At the r²SCAN+U level, Pu2NaK3O9 (space group P-3m1, trigonal) shows an electrons per atom (filled shells, O 2p) of 4.6 and a band centre from the valence band top (filled shells, O 2p) of -1.98 eV. At the HSE level, KCaZnTa2N5 (space group Cc) shows a volume of 16 Å³ per atom. When unstrained FeSi (P213) is measured, the smallest direct gap is 0.08 eV (single crystal, 4.2 K, infrared reflectivity and THz spectroscopy). According to GGA-PBEsol, ε-FeSi (space group P213, cubic) (+1% isotropic strain within the (001) plane) (remark: doubtful: the gap is so narrow that the bands may be crossed or inverted) has a computed smallest direct gap of 0.137 eV. At the r²SCAN+rVV10 with HSE06 band edges level, a selenium atom occupying a bromine lattice site (Se_Br) in ThSrBr6 (space group Pmma, orthorhombic) (site multiplicity 4, Wyckoff letter i, coordinates 0.07, 0, 0.86) shows a zero phonon line (electron capture at charge 0) of 2.29 eV, a relaxation energy (electron capture at charge 0) of 0.78 eV, a mean phonon energy (electron capture at charge 0) of 17 meV, a lower bound on the Huang Rhys factor (electron capture at charge 0) of 46.8, a classical barrier to nonradiative capture (electron capture at charge 0) of 0.73 eV and an emission peak if radiative (electron capture at charge 0) of 1.51 eV. According to r²SCAN, CaAgAl4 (space group Cmcm) has an interband ε2 (3 eV) of 15 and an interband ε2 (5 eV) of 3.8. According to r²SCAN with HSE06 band edges, Li on Nb's site in ilmenite-type LiNbO3 (space group R-3) (remark: further charges may be stable) has a unpaired electrons (charge +4) of 2, a unpaired electrons (charge +3) of 1, a unpaired electrons (charge +2) of 0.00, a unpaired electrons (charge +1) of 1, a unpaired electrons (charge 0) of 0.00 and a unpaired electrons (charge -4) of 0.00. At the HSE level, Ge2SiS6 (space group Ibam, orthorhombic) shows a computed band gap of 2.7 eV. At the r²SCAN level, La2Pt6AlB (space group I4mm) shows a formation energy of -1.0 eV per atom. According to r²SCAN+rVV10, the (001) RuGa2CsO6 surface (space group Cmcm, orthorhombic) has a surface energy of 0.4 J/m². At the r²SCAN level, Sc2Ru2Al (space group Immm) shows a reflectance (450 nm) of 54 %, a reflectance (550 nm) of 55 %, a reflectance (633 nm) of 56 % and a reflectance (650 nm) of 55 %. At the r²SCAN level, Mg3Cu4P4 (space group Immm) shows an electrons per atom (filled shells, Cu 3d) of 9.7, a band centre from the Fermi level (filled shells, Cu 3d) of -3.81 eV, an electrons per atom (filled shells, P 3p) of 4.5 and a band centre from the Fermi level (filled shells, P 3p) of -4.29 eV. At the r²SCAN level, CuLaSbO (space group P4/nmm, tetragonal) shows an absorption of a small sphere in water (400 to 700 nm) of 5.1 μm²/μm³ and an absorption of a small sphere in water (700 to 1350 nm) of 18 μm²/μm³. At the HSE06 + SOC level, a GaP/AlP1−xSbx (x = 0.125) heterostructure grown on AlAs0.0625P0.9375(001) shows an electron barrier from the first layer into the second of -0.537 eV, a hole barrier from the first layer into the second of 0.032 eV, a computed first layer's gap of 2.112 eV and a computed second layer's gap of 1.607 eV. According to Boltzmann equation in r²SCAN, with Ag's mass set to 63.5, chalcopyrite AlAgTe2 (temperature: 300, mass of: Ag, mass: 63.5) has a share of the lattice thermal conductivity that is tunnelling between modes at 300 K by the Boltzmann equation in r2SCAN, with one element's mass changed of 3.71 %, a share of the heat-carrying phonons' scattering that is by four-phonon collisions at 300 K by the Boltzmann equation in r2SCAN, with one element's mass changed of 27.1 %, a free path beyond which half of the heat is carried at 300 K by the Boltzmann equation in r2SCAN, with one element's mass changed of 59.7 nm, a lattice thermal conductivity along a at 300 K by the Boltzmann equation in r2SCAN, with one element's mass changed of 2.43 W/(m K), a lattice thermal conductivity along b at 300 K by the Boltzmann equation in r2SCAN, with one element's mass changed of 2.43 W/(m K) and a lattice thermal conductivity along c at 300 K by the Boltzmann equation in r2SCAN, with one element's mass changed of 2.17 W/(m K). At the r²SCAN level, In2Au5Ge2 (space group C2/m, monoclinic) shows a reflectance (450 nm) of 71 %, a reflectance (550 nm) of 71 %, a reflectance (633 nm) of 70 % and a reflectance (650 nm) of 71 %. According to DD-RSH-CAM, ScLuS2BrCl (space group Pmm2, orthorhombic) has a computed band gap of 4.1 eV.